DFT results

HSE run on (20-1) Sn2O3 surface [C2/m, no. 12], outermost layer Sn, subsurface O, from the bulk band edges finished: surface electron affinity = 3.5 eV
r²SCAN run on (10-10) BaCu2SnS4 surface [P3_121, no. 152], outermost layer S, subsurface CuS, from the bulk band edges finished: surface electron affinity = 3.8 eV [experiment: BaCu2SnS4 (P3121): surface electron affinity 3.28 eV (film, UPS and inverse photoemission)]